First-principles data

formula  space group  case  functional  result  expt.
4H-silicon carbide  -  germanium–boron defect pair (Ge_Si–B_Si)  r2SCAN  pair binding energy (B_Si^{-} + Ge_Si^{0} ⇌ (B_Si-Ge_Si)^{-}, isolated defects minus complex) 0.05 eV  -
SrCu2SiS4  I222, #23  -  r2SCAN  theoretical minimum direct band gap 1.13 eV  SrCu2SiS4 (P31): smallest direct gap = 3.4 eV (powder, diffuse reflectance)
HfTi2PdNi3P4  Pm, #6  -  PET-MAD-S 1.6 (machine-learned potential)  average volume per atom 14.2 Å^3/atom  -
Ta(NH3)3F5  P21/c, #14  -  r2SCAN+rVV10  N–H nearest-neighbor distance 1.02 Å; H–F nearest-neighbor distance 1.86 Å; Ta–F nearest-neighbor distance 1.94 Å  -